## Ga2Te5 in P2_1/c, No. 14
r2SCAN+rVV10 results
computed energy gap: 0.90 eV
measured: Ga2Te5 (I4/m): smallest direct gap 1.36 eV (film, optical absorption corrected for scattering)

## TiIr5Ga4 in P4/mmm
DFT-r2SCAN results
computed energy gap: 0.00 eV

## Cd3BiCl3 in Pm, No. 6
DD-PBE0 results
remark: doubtful: the cells may differ in a second way, such as a distortion that only some of them made, so their differences needn't come from the stated change
computed energy gap: 1.48 eV

## CaIn2SnBr6 in R3, No. 146
r2SCAN+rVV10 results
computed energy gap: 2.98 eV

## BaMgLaBiO5 in Imm2
DFT-HSE06 results
computed energy gap: 3.61 eV

## BaNiF4 in Cmc2_1, No. 36
B3LYP results
computed energy gap: 5.90 eV

## Ga7As3Sb4 in R3, No. 146
HSEsol results
computed energy gap: 0.82 eV

## CsHg2GaSe4, (001)-oriented slab, thickness: approx. 9 Å, indexing: ordered cell, substitution: Zn for outermost Hg
vdW-DF results
computed energy gap: 1.90 eV

## Ba6ZrS8 in Fm-3m, No. 225
DFT-HSE06 results
computed energy gap: 3.16 eV

## CdSnO3 in P21/m
WC results
computed energy gap: 0.88 eV
measured: CdSnO3 (perovskite): band gap 3.0 eV

## Rb2AgLuF6 in I4/m, No. 87
DFT-HSE06 results
computed energy gap: 4.93 eV

## 2H-VTe2
DFT-HSE06 results
computed energy gap: 0.00 eV

## Li2TlAg3Br6 in C2/m, No. 12
DFT-HSE06 results
computed energy gap: 3.19 eV

## Mg2Ag2Al in C2/c, No. 15
DFT-r2SCAN results
computed energy gap: 0.00 eV

## Li4RuSbO6 in C2, No. 5
DFT-HSE06 results
computed energy gap: 2.28 eV

## Be2CdZnSe4 in P3m1, No. 156
DD-r2SCANH+SOC results
computed energy gap: 2.66 eV

## Li5SbO5 in C2/m
DFT-r2SCAN results
computed energy gap: 3.91 eV

## In6P3AsSb2 in P3m1, -1% uniaxial strain along [0001]
M06-HF results
computed energy gap: 4.28 eV

## Pd2AgBi in Fm-3m, No. 225
DFT-r2SCAN results
computed energy gap: 0.00 eV

## Zr5NO2(100) in C2/c, No. 15, 10.1 Å slab
DFT-PBEsol results
computed energy gap: 0.00 eV

## RbGaHfBr6 in P-31c, No. 163
DFT-HSE06 results
computed energy gap: 3.54 eV

## LiNiVO4 in P4_122, No. 91
DFT-r2SCAN results
computed energy gap: 2.23 eV

## trigonal SrGe2
DFT-PBE results
computed energy gap: 0.00 eV

## Sc2AlNbO7 in Cm, (010) surface, 13.3 Å film
vdW-DF3-opt1 results
computed energy gap: 3.75 eV